{"formula": "CuBr (β, wurtzite, P63mc, 4 atoms per cell, 703 K)", "source": "measured", "volume of the conventional unit cell": "93.01 Å³, or 23.25 Å³ per atom"}
{"formula": "CoPt3 (Pm-3m, Z = 1, diffraction)", "source": "measured", "volume of the conventional unit cell": "56.23 Å³, or 14.06 Å³ per atom"}